Task: estimate the r2SCAN+rVV10 result for C20H10ClN5OS (P-1, No. 2).
Answer: N 2p orbital occupancy per atom 3.4, occupied N 2p band centre relative to the VBM -4.44 eV, S 3p orbital occupancy per atom 3.7, occupied S 3p band centre relative to the VBM -3.43 eV, Cl 3p orbital occupancy per atom 5.1 and occupied Cl 3p band centre relative to the VBM -3.34 eV

Q: What does r2SCAN+rVV10 give for NaCl-type SnTe (remark: only rough, in a semimetal)?
A: The median-to-maximum ratio of the plasma frequencies along the three principal axes is 1.

Task: estimate the rSCAN result for FeGe2 (iron germanide) (P4_2/mnm, No. 136).
Answer: calculated bandgap 0.21 eV
Measurements on FeGe2 (I4/mcm) find a band gap of 0 eV (metallic, no gap).

Q: What does r2SCAN+rVV10 give for a random alloy of Mg0.114Zn0.886Te (P63mc)?
A: The mean nearest-neighbour Mg–Te distance is 2.75 Å and the mean nearest-neighbour Zn–Te distance is 2.64 Å.